Computed values

With r2SCAN+rVV10 with HSE06 band edges, we obtain for a film of orthorhombic Y4C5 (010) on orthorhombic Ag3PSe4 (110) (remark: this method failed a lab check: a barrier's change between two metals on one substrate) an electron barrier of 0.640 eV and a hole barrier of 0.688 eV.
With r²SCAN, we obtain for Nb2PtSi2 (space group Immm, no. 71) a density of 9.497 g/cm³, a mean distance to the nearest neighbour of 2.480 Å, a lattice constant a of 3.771 Å, a lattice constant b of 5.227 Å, a lattice constant c of 7.756 Å and a mean distance from the Pt site to its 4 nearest neighbours of 2.382 Å.
Calculations on La2SI2 (space group R-3m, no. 166) with rev-vdW-DF2 yield a depth of a free layer's highest filled level below the vacuum's of 4.13 eV, a net moment of a free layer of 0 μB per nm², a computed excess of a free layer's band gap over the crystal's of 0.00 eV and a step in the vacuum level across a free layer of 0.00 eV.
Calculations on the cubic RbI (110)/rhombohedral RbHoSe2 (10-14) heterojunction with r2SCAN+rVV10 with HSE06 band edges (remark: 4f levels left out) yield a valence offset (film less substrate) of -1.22 eV and a conduction offset (film less substrate) of 0.819 eV.
With r²SCAN, we obtain for the 99Ru Mössbauer spectrum of AlRuF6 (space group R-3) an isomer shift against Ru metal (Ru) of -0.80 mm/s, a quadrupole coupling (Ru) of 1.57 mm/s, a field gradient Vzz (Ru) of 20.3 ×10²¹ V/m² and a field gradient's asymmetry (Ru) of 0.00.
With r2SCAN with HSE06 band edges, we obtain for Lu on Na's site in Na2LuMoO4(PO4) (space group Ibca) (in the growth that favours it most) (remark: further charges may be stable) a formation energy with Fermi level in mid gap of -1.02 eV.
With AMSET without the carriers' screening of phonons (r2SCAN's bands fitted to HSE06's, with spin-orbit coupling), we obtain for InGeSe3 (space group R-3) (temperature: 600, bands: hse06, carriers: electrons, doping: 19) a mobility of electrons at 600 K by AMSET of 149 cm²/(V s), a mobility of electrons at 600 K by AMSET along the second-best axis of 172 cm²/(V s), a share of polar phonons in the pure crystal's scattering of electrons at 600 K of 96 %, a rate at which polar phonons scatter electrons in the pure crystal at 600 K of 71.4 per ps, a mobility with 10¹⁹ electrons per cm³ at 600 K by AMSET of 126 cm²/(V s) and a conductivity with 10¹⁹ electrons per cm³ at 600 K by AMSET of 202 S/cm.
Calculations on wurtz-stannite MgCu2SiSe4 (+1% uniaxial strain along [010], other dimensions held) with HSE yield a computed band gap of 2.11 eV.
With GGA-PBEsol, we obtain for MgHg3SeTe3 (space group R3m) an energy of formation of -0.37 eV/atom.
Calculations on BaThO3 (space group Pnma, no. 62) with r²SCAN yield a volume of 18.3 Å³/atom. In the lab, BaThO3 (Pm-3m) shows a volume of 17.98 Å³/atom (diffraction).
With GFN1-xTB (tight binding), we obtain for Ga4NAs3 (space group Amm2, no. 38) a volume of 21.1 Å³/atom.
With r²SCAN, we obtain for Ba3Au2Ga4 (space group C2/m, no. 12) an electrons per atom (filled shells, Ga 4p) of 2.7 and a band centre from the Fermi level (filled shells, Ga 4p) of -2.12 eV.
Calculations on MnVO3 (space group P-1) with r2SCAN+U yield a distance to the next valence band of its spin of 0.00 eV.
Calculations on Ga2TeSe4 (space group I4/m, no. 87) (+2% uniaxial strain along [001]) with GGA-PBEsol yield a hole mass (harmonic mean over directions) of 1.071 m_e, an energy relative to the unstrained cell of 2.279 meV/atom and a uniaxial stress, positive in tension of 1.583 GPa.
Calculations on a Ca vacancy in BaCa2Si3O9 (space group P-1, no. 2) (site 2i at 0.27 0.22 0.49) with r2SCAN with HSE06 band edges (remark: further charges may be stable) yield a unpaired electrons (charge 0) of 0.00, a unpaired electrons (charge -1) of 1 and a unpaired electrons (charge -2) of 0.00.
Calculations on MnPdNi4 (space group F-43m) with r²SCAN yield a net moment of 1.11 μB/atom.
With r²SCAN, we obtain for Ca2Au2Zn (space group Immm, no. 71) a states at the Fermi level per eV per atom of its element (Ca 3d) of 0.36, a states at the Fermi level per eV per atom of its element (Au 5d) of 0.049 and a states at the Fermi level per eV per atom of its element (Zn 3d) of 0.005.
Calculations on Na8SnSb4 (space group Fd-3m) with r2SCAN+rVV10 and r2SCAN yield an electron Frohlich coupling of 0.551, an electron polaron binding of 12 meV, an electron polaron mass of 0.20 m_e, a hole Frohlich coupling of 1.62, a hole polaron binding of 35 meV and a mean longitudinal polar phonon of 21 meV.
Calculations on Na3Y2AcTe6 (space group C2/m, no. 12) with r2SCAN+rVV10 yield an electrons per atom (filled shells, Y 4d) of 1.8, an electrons per atom (filled shells, Ac 6d) of 1.9, an electrons per atom (filled shells, Ac 5f) of 0.5, a band centre from the valence band top (filled shells, Ac 5f) of -2.30 eV, an electrons per atom (filled shells, Te 5s) of 1.7 and a band centre from the valence band top (filled shells, Te 5s) of -9.99 eV.
Calculations on ScSeBr (space group Pmmn, no. 59) with r2SCAN+rVV10 yield a volume of 26.7 Å³/atom.
With r²SCAN, we obtain for the (10-11) surface of InMo6S8 (space group R-3, no. 148) (In termination above S) a work function of 4.49 eV.
Calculations on NbB2 (space group P63/mmc) with r²SCAN (remark: without LO-TO splitting) yield a top optical phonon of 865 cm-1.
Calculations on AgW6Te6 (space group C2/m, no. 12) with r2SCAN+rVV10 yield a computed band gap of 0.00 eV.
With r2SCAN + SOC, we obtain for electrons in the conduction band of SrCa(CO3)2 (space group Pmc21, no. 26) a Seebeck coefficient at 300 K (doping 1e+18 per cm³) of -517 μV/K, a Seebeck coefficient at 300 K (doping 1e+19 per cm³) of -320 μV/K, a Seebeck coefficient at 300 K (doping 1e+20 per cm³) of -143 μV/K and a Seebeck coefficient at 300 K (doping 1e+21 per cm³) of -58 μV/K.